Computed values

Compound; Symmetry; System; experimental value; Theory; Remark; Highest zone-center phonon frequency [cm⁻¹]
In₄SSe; C2/m; (001) plane strained biaxially by +2%, remaining dimensions unchanged; -; PET-OMAD-S (machine-learned potential); without LO-TO splitting; 159
Bi₃GaO₆; Cmc2₁; -; -; r2SCAN; "has imaginary modes; without LO-TO splitting"; 634
ferroelectric lithium metatantalate; -; +0.8% (10-10) biaxial strain; -; PBEsol; without LO-TO splitting; 897
CaY₂PdO₆; P2₁/c; -; -; r2SCAN; "has imaginary modes; without LO-TO splitting"; 641
Ti₂FeCoAl₈; I4/mmm; -; -; r2SCAN; without LO-TO splitting; 431
roquesite (copper indium disulfide); -; -3% (001) biaxial strain; unstrained CuInS2 (I-42d): highest zone-centre phonon 328 cm⁻¹ (infrared spectroscopy); r2SCAN; without LO-TO splitting; 333
Li₄SrSb₂; R-3m; -; -; PET-OMat-S (machine-learned potential); without LO-TO splitting; 375
KSi; P-43n; -; -; r2SCAN; without LO-TO splitting; 494
CoPt₂NiSi₂; R3m; +0.75% (0001) biaxial strain; -; r2SCAN; without LO-TO splitting; 385
Bi6TiV2O16; C2; -; -; r2SCAN; without LO-TO splitting; 906
La₂Ru₂GeSi; P4mm; pressure: 6 GPa; -; PBEsol; without LO-TO splitting; 368
ScMn₄P₂; P4₂/mnm; -; -; SevenNet-l3i5 (machine-learned potential); without LO-TO splitting; 430
LiMnCl₆; C2/m; fixed LiTcCl₆ cell; -; r2SCAN+rVV10; without LO-TO splitting; 373
LaY₃Fe₄C₄; I4mm; -; -; PBEsol; without LO-TO splitting; 575
Ca₃InP₃; Pnma; -; -; r2SCAN; without LO-TO splitting; 328
Ag₂CaSiTe₄; I-42m; -; -; r2SCAN; without LO-TO splitting; 345